{"compound": "O6 Pd3 Sr1", "space_group": "Cmmm, orthorhombic", "system": "600 K", "method": "r²SCAN", "single-grain lattice thermal conductivity κ_l (a axis, 100 nm grain) [W/mK]": 9.2, "intragranular κ_lat along the b axis (grain size 100 nm) [W/mK]": 7.9, "c-axis κ_ph within one 100 nm crystallite [W/mK]": 11}
{"compound": "Ho2UO6", "space_group": "Immm", "method": "r²SCAN", "average partial charge on holmium by Bader partitioning [e]": 2.24, "average partial charge on uranium by Bader partitioning [e]": 2.99, "average partial charge on oxygen by Bader partitioning [e]": -1.24}
{"compound": "Ca2 Cl5 Rb1", "space_group": "Immm, orthorhombic", "system": "external pressure of 4.5 GPa", "method": "HSE06+BSE", "E_b (lowest direct exciton) [eV]": 0.864, "real part of the complex refractive index at 589 nm with excitonic effects": 1.873}
{"compound": "ordered Hg0.5Cd0.5C2N2S2", "space_group": "I-4, tetragonal", "system": "in the unit cell of HgZnC4N4S4", "method": "r²SCAN", "wavenumber of the lowest-lying optical phonon at the Brillouin zone centre (negative if imaginary) [cm^-1]": 29.87, "average high-frequency dielectric constant": 3.405, "long-wavelength refractive index n_∞ averaged over polarisation directions": 1.845, "birefringence Δn (n_e − n_o)": -0.172, "measured": "unstrained Hg0.5Cd0.5C2N2S2 (I-4): refractive index = 1.9543 (single crystal, at 706.5 nm, in the basal plane, 293 K)"}
{"compound": "Mg2 O1 Sc6", "space_group": "Fm-3m, cubic", "method": "r²SCAN", "remark": "metallic, and in good metals electrons carry most of the heat", "κ_el at room temperature from the Wiedemann–Franz relation [W/mK]": 11, "bulk/shear modulus ratio": 1.49, "P-wave velocity V_P [km/s]": 6.47, "S-wave velocity V_S [km/s]": 3.85, "Debye velocity [km/s]": 4.26, "Debye temp. [K]": 461, "glass limit of κ_lat [W/mK]": 1.0}
{"compound": "SrNb2O4", "space_group": "Pbcm", "system": "holes", "method": "HSE06 with spin–orbit coupling", "maximum PF/τ at room temperature [×10¹⁰ W/(m K² s)]": 3.3, "maximum PF/τ at 600 K [×10¹⁰ W/(m K² s)]": 8.7, "maximum PF/τ at 900 K [×10¹⁰ W/(m K² s)]": 15}
{"compound": "Mg1 Pd9 Sn2", "space_group": "P4/mmm, tetragonal", "method": "r²SCAN", "mean imaginary dielectric constant ε₂ due to interband transitions at wavelengths of 800 to 2500 nm": 43}
{"compound": "Ag14 Al1 Mg1", "space_group": "Amm2, orthorhombic", "method": "r²SCAN", "formation energy from the elements [eV/atom]": -0.03}
{"compound": "NbB2 on ZnS (001)", "method": "r²SCAN", "specific interface energy γ_i [J/m²]": 0.384}
{"compound": "As1 Ni2 Si1", "space_group": "Pbca, orthorhombic", "method": "r²SCAN", "ρ × λ (worst axis) [×10⁻¹⁶ Ω m²]": 29.7}
{"compound": "double perovskite La2ZnTiO6", "method": "HSE", "formation energy from the elements [eV/atom]": -3.12}
{"compound": "tetragonal BiOBr", "space_group": "P4/nmm, tetragonal", "method": "r²SCAN+rVV10", "bulk/shear modulus ratio": 1.58, "P-wave velocity V_P [km/s]": 3.16, "S-wave velocity V_S [km/s]": 1.85, "Debye velocity [km/s]": 2.05, "Debye temp. [K]": 222, "glass limit of κ_lat [W/mK]": 0.50, "measured": "Debye temperature = 168 K (single crystal, calorimetric, relaxation calorimetry)"}
{"compound": "Li3 N3 Sr1 V1", "space_group": "R-3, rhombohedral", "method": "HSE", "calculated band gap [eV]": 3.47}
{"compound": "Ge2 Nb2 Ru3", "space_group": "R3m, rhombohedral", "method": "r²SCAN", "elastic stiffness C11 [GPa]": 366, "elastic stiffness C12 [GPa]": 160, "elastic stiffness C13 [GPa]": 154, "elastic stiffness C33 [GPa]": 345, "elastic stiffness C44 [GPa]": 84.7, "elastic stiffness C14 [GPa]": -5.4}
{"compound": "Au1 La3 Mg3 Pd2", "space_group": "P-62m, hexagonal", "method": "r²SCAN", "density of states at the Fermi level with spin-orbit coupling [per eV per atom]": 0.67}
{"compound": "CsCa(CO3)2", "space_group": "C2/c", "method": "r²SCAN", "3d-projected local density of states at the Fermi level per eV per calcium atom": 0.064, "2p-projected local density of states at the Fermi level per eV per carbon atom": 0.001, "2p-projected local density of states at the Fermi level per eV per oxygen atom": 0.85}
{"compound": "melt-quenched amorphous Si33.33O66.67 (at.%)", "system": "point defect C_i, site average", "method": "HSE", "remark": "this method missed its lab check; a learned potential made the glass; HSE06 spreads holes too much in silica", "unrelaxed charge transition level from E_VBM, 0 → -1 in the 0 geometry [eV]": 7.53, "vertical transition level (0 → -1), depth below the conduction band minimum [eV]": -0.04, "unrelaxed charge transition level from E_VBM, -1 → 0 in the -1 geometry [eV]": 3.99, "vertical transition level (-1 → 0), depth below the conduction band minimum [eV]": 3.50, "unrelaxed charge transition level from E_VBM, -2 → -1 in the -2 geometry [eV]": 5.35, "vertical transition level (-2 → -1), depth below the conduction band minimum [eV]": 2.14}
{"compound": "Ni1 Sn3 Y2", "space_group": "Cm, monoclinic", "method": "r²SCAN", "L* (CIELAB colour)": 78, "color coordinate a*": 0.00, "b* coordinate in CIELAB colour space": 2, "chroma (C*_ab)": 2}
{"compound": "ordered Ca3SbAs0.5P0.5", "space_group": "P21/c, monoclinic", "system": "point defect C_As", "method": "r²SCAN+rVV10 with HSE06 band edges", "no. of unpaired e⁻ (charge +1)": 2, "no. of unpaired e⁻ (charge 0)": 1, "no. of unpaired e⁻ (charge -1)": 0.00}
{"compound": "Ba2 Bi3 In1", "space_group": "Pnma, orthorhombic", "method": "r²SCAN+rVV10", "5d-projected local density of states at the Fermi level per eV per barium atom": 0.17, "5s-projected local density of states at the Fermi level per eV per indium atom": 0.078, "5p-projected local density of states at the Fermi level per eV per indium atom": 0.18, "6s-projected local density of states at the Fermi level per eV per bismuth atom": 0.020, "6p-projected local density of states at the Fermi level per eV per bismuth atom": 0.30}
{"compound": "Na1 O8 Ta3", "space_group": "Ibam, orthorhombic", "system": "300 K", "method": "r²SCAN", "lattice contribution to the thermal conductivity [W/mK]": 3.1, "isotopically pure κ_ph [W/mK]": 3.1, "polycrystalline lattice thermal conductivity (100 nm grain size) [W/mK]": 2.7, "lattice thermal diffusivity α_L [mm²/s]": 1.1, "ρc_v [MJ/(m³ K)]": 2.81, "mode-heat-capacity-weighted average anharmonic linewidth as a percentage of frequency": 3.7}
{"compound": "Zr5Ni2Ir", "space_group": "I4/mcm", "method": "r²SCAN", "unscreened intraband plasma energy [eV]": 2.11, "lowest unscreened intraband plasma energy over electric-field directions [eV]": 1.83, "lowest plasmon energy ħω_pl [eV]": 16.69, "plasmonic quality factor −ε_1/ε_2 at 633 nm": 0.10, "solar absorptance of an opaque sample [%]": 39, "T_vis of a 10 nm film [%]": 22}
{"compound": "ordered Hf0.25Zr0.75O2", "space_group": "I-42m, tetragonal", "system": "point defect V_Hf^{0}, hafnium chemical potential at its upper limit", "method": "r²SCAN", "remark": "ends as O on Hf's site beside a vacancy of O", "formation energy without structural relaxation [eV]": 18.39, "total magnetic moment change ΔM [μ_B]": 2}
{"compound": "F10 Fr4 Np1", "space_group": "I4/m, tetragonal", "method": "r²SCAN", "calculated direct band gap [eV]": 0.53, "calculated E_g (with SOC) [eV]": 0.36}